Calculated properties

Os/CdS(10-10) stack by r2SCAN with HSE06 band edges (remark: this method failed a lab check: a barrier's change between two contacts on one III–V crystal; this method failed a lab check: a barrier's change between two nitrides or other such compounds on Si or Ge) -> φ_Bn 0.00198 eV, φ_Bp 2.16 eV; vs experiment: Os on CdS: Schottky barrier for electrons = 0.53 eV (300 K, n-type; average where reported values spread)
2H-BaNiO₃ in P6₃/mmc by r2SCAN+U -> mean atomic volume 13.2 A^3/atom; vs experiment: volume = 13.20 Å³/atom (diffraction)
pyrophanite (MnTiO3) in R-3 by Boltzmann equation in r2SCAN+U -> fraction of the lattice thermal conductivity from wave-like tunneling at 300 K in r2SCAN with a Hubbard U correction 6.02 %, mean relative phonon linewidth at 300 K (r2SCAN+U) 2.5 %
BaGa₃Ir in Imma by DFT (r2SCAN) -> avg. Im ε_inter for λ from 800 to 2500 nm 20
BaMo₀.₂Sn₀.₈(PO₄)₂ in C2/m, random-alloy phase by r2SCAN+U -> mean nearest-neighbour Mo–O distance 2.03 Å, mean nearest-neighbour Sn–O distance 2.04 Å
AlCuSSe in I2₁2₁2₁ by HSE06, on the structure from r2SCAN+rVV10, of the electrons alone, at long wavelengths -> HSE06 birefringence 0.005, HSE06 refractive index 2.436
Ti2Ni2Cu2InAl in P-4m2 by DFT (r2SCAN) -> Im ε_inter at ħω = 0.5 eV 23, Im ε_inter at ħω = 0.75 eV 38, Im ε_inter at ħω = 1 eV 45, Im ε_inter at ħω = 1.25 eV 29, Im ε_inter at ħω = 1.5 eV 18, Im ε_inter at ħω = 2 eV 14
NbO₄Y in P2/c, evaluated at temperature T = 300 K by DFT (r2SCAN) -> phonon frequency below which 50% of the heat is carried 85 1/cm, phonon frequency below which 90% of the heat is carried 284 1/cm
B₃N₄Ti in Pm by GFN1-xTB (tight binding) -> mean atomic volume 7.2 A^3/atom
Co3Pd5 in P4/mmm by DFT (r2SCAN) -> dν/dP of the highest-wavenumber mode 3.0 cm-1/GPa, −∂ln ν/∂ln V for the topmost phonon mode 2.21, smallest Gruneisen parameter of phonon modes at 50 cm-1 and above 2.1, modulus of volume elasticity 178 GPa
Ba₂CrS₆Ta in Fm-3m by DFT (r2SCAN) -> E_hull 85 meV/atom, crystal binding energy relative to isolated atoms 4.94 eV/atom, mass density 5.18 g/cc, ΔH_f (incl. SOC) -1.611 eV/atom
AgCaMg in P-62m by DFT (r2SCAN) -> silver 4d occupation number per atom 9.9, silver 4d band centre (filled states only, Fermi level at zero) -5.22 eV
Ag₃Al₄Ca₂Mg in P-4m2 by DFT (r2SCAN) -> silver 4d occupation number per atom 9.8, silver 4d band centre (filled states only, Fermi level at zero) -5.53 eV, aluminum 3p occupation number per atom 2.8, aluminum 3p band centre (filled states only, Fermi level at zero) -2.34 eV
Li2ThTl2S4 in C2/m, Sb substituting for S (next to 1 Li), 1 in 16 by DD-PBE0 (remark: doubtful: the run may have ended in a false, metastable or unconverged electronic or spin state) -> calculated largest E_g near the Fermi energy 1.249 eV, calculated energy separation between the highest filled and lowest empty states 0.000 eV, total magnetization of the cell 0.500 μB, largest single-site spin moment (m_max) 0.198 μB
Al₉Hf₂Sc in P4/mmm by DFT (r2SCAN) -> ε_1 at 633 nm 2.4, imaginary part of the dielectric function at 633 nm 15
Al₃In₂P₄Sb in Cm by hybrid DFT (HSE06) -> calculated direct gap E_g,dir 2.047 eV
P-43m Cu3TaS4(110) on F-43m AlAs(110) by r2SCAN+rVV10 with HSE06 band edges -> band offset VBM(Cu₃TaS₄) − VBM(AlAs) -0.41 eV, band offset CBM(Cu₃TaS₄) − CBM(AlAs) 0.46 eV
KVAsI6 in P312 by r2SCAN+U+rVV10 -> hole effective mass m_h* in the (001) plane 7.6 m_e, hole mass parallel to the c-axis 8.4 m_e
Hg₂MgSe₃ in Cc by B3LYP -> mean atomic volume 29.8 A^3/atom
KLaSeTe in R3m by r2SCAN+rVV10 -> calculated energy band gap 2.04 eV
AgF₆Sc in Fm-3m by DFT (r2SCAN) -> net spin moment 0.00 μB per atom
V5NiRh4 in Pmmm by DFT (r2SCAN) -> net spin moment 0.00 μB per atom
CaSn₈Sr₂ in C2/m by DFT (r2SCAN) -> ω_p 3.12 eV, rms band velocity at the Fermi level 6.05 ×10⁵ m/s, resistivity–mean free path product (ρλ) 32.4 ×10⁻¹⁶ Ω m², lowest free-carrier plasma energy 2.73 eV, highest plasma frequency ω_p in any direction 3.68 eV, resistivity × MFP along the best axis 23.4 ×10⁻¹⁶ Ω m²
B₂Cu₂S₃Se in C2, F substitutional on Se (FSe) by r2SCAN with HSE06 band edges -> emission FWHM at 300 K for hole capture in charge state 0 0.34 eV
MgScSe2 in R-3m by HISS -> mean atomic volume 20.2 A^3/atom
Mg₂NiSn₂ in C2/m by DFT (r2SCAN) -> ratio of absorption cross-section to particle volume for a small sphere suspended in water at wavelengths of 400 to 700 nm 13 μm²/μm³, ratio of absorption cross-section to particle volume for a small sphere suspended in water at wavelengths of 700 to 1350 nm 6.2 μm²/μm³
Al₂GaMo₃Sb₃ in Fmm2 by DFT (r2SCAN) -> electronic density of states near the Fermi level (within about 0.4 eV) 0.149 states/eV per atom, Γ-point frequency of the computational cell's topmost phonon branch 335.0 1/cm, mixing enthalpy with respect to I4mm MoAlSb and I4mm MoGaSb 1.921 meV/atom
CaLaNiSi in R3m by r2SCAN+rVV10 -> ratio of absorption cross-section to particle volume for a small sphere suspended in water at wavelengths of 400 to 700 nm 27 μm²/μm³, ratio of absorption cross-section to particle volume for a small sphere suspended in water at wavelengths of 700 to 1350 nm 7.6 μm²/μm³
PdS₆Ta₂ in C2/m by r2SCAN+rVV10 -> CIELAB lightness L* 65, a* -2, CIELAB b* 1, CIELAB chroma 2
Ba₂Ga₃PdPt₄ in P-4m2 by DFT (r2SCAN) -> CIELAB lightness L* 76, a* 4, CIELAB b* 1, CIELAB chroma 5
CrO₅P in Pnma by r2SCAN+U -> mean atomic volume 12.0 A^3/atom
As₄CuWZn₂ in I-42m by MACE-MPA-0 (machine-learned potential) -> bulk modulus K 66 GPa